DFT results

Within r2SCAN+rVV10, trigonal Mg3Sb2 is found to have a mean onsite force constant of the magnesium atoms of 59 N/m and a mean onsite force constant of the antimony atoms of 94 N/m.
ε-MoO3 was studied in HSE06 hybrid DFT, where its calculated electronic band gap equals 3.3 eV. Experiment gives MoO3 (Pnma) a band gap of 2.8 eV (powder, diffuse reflectance).
Y2PdSn3 [Cm, monoclinic] (cell parameters taken from Ca2PdSn3) was studied in r2SCAN meta-GGA, where its average distance from each atom to its closest neighbor equals 2.864 angstrom and its mean first-shell distance ⟨R⟩ for the Y site equals 3.487 angstrom.
GdWO4I [C2/m, monoclinic] was studied in r2SCAN meta-GGA, where its W–O nearest-neighbor distance equals 1.77 angstrom, its Gd–O nearest-neighbor distance equals 2.32 angstrom and its Gd–I nearest-neighbor distance equals 3.13 angstrom.
Within r2SCAN meta-GGA, MgCrTeO6 [P-31c, trigonal] is found to have a density of states at the Fermi energy including spin-orbit interaction of 0.26 per eV per atom.
ScPdSi [P-6m2, hexagonal] was studied in vdW-DF, where its calculated electronic band gap equals 0.0 eV. In experiments on ScPdSi (Pnma), the band gap is 0 eV (a metal, no gap).
Within r2SCAN+rVV10, Fm-3m Pt(110) on P63/m Si3N4(10-10), fit 2 is found to have a shortest distance across the interface of 2.03 angstrom and an interface dipole barrier of -1.34 eV.
Within r2SCAN meta-GGA, NbNiCu [Immm] is found to have a minimum Cu–Cu interatomic distance of 2.41 angstrom, a Ni–Cu nearest-neighbor distance of 2.41 angstrom and a minimum Nb–Nb interatomic distance of 2.58 angstrom.
Within r2SCAN meta-GGA, AuCd2InS4 [I-42m, tetragonal] is found to have a directionally averaged hole effective mass (harmonic mean) of 0.256 m_0.
ZnNi(CN)4(1 1 1) surface [P42/mcm, tetragonal] (a half-occupied layer of Ni termination above ZnCN) was studied in r2SCAN meta-GGA, where its calculated surface bandgap E_g equals 0.16 eV.
Within r2SCAN with HSE06 band edges, the interface between Gd3Si5 and AlGaSb2 (110) (remark: this method failed a lab check: a barrier's change between two contacts on one III–V crystal; this method failed a lab check: a barrier's change between two nitrides or other such compounds on Si or Ge; 4f levels left out) is found to have an n-type SBH of 0.674 eV and a p-type SBH of 0.173 eV.
Within r2SCAN shifted to the HSE06 gap, SrMg3SiN4 [I41/a] is found to have a photon energy at which the direct absorption coefficient reaches 1 μm⁻¹ of 4.30 eV, a calculated offset of the absorption onset above the band gap of 0.54 eV, a photon energy at which the direct absorption coefficient reaches 10 μm⁻¹ of 4.55 eV, an α_dir(589 nm) of 0.00 per μm and a theoretical maximum power conversion efficiency of a 0.5 μm thick solar cell from direct absorption of 0.0 %.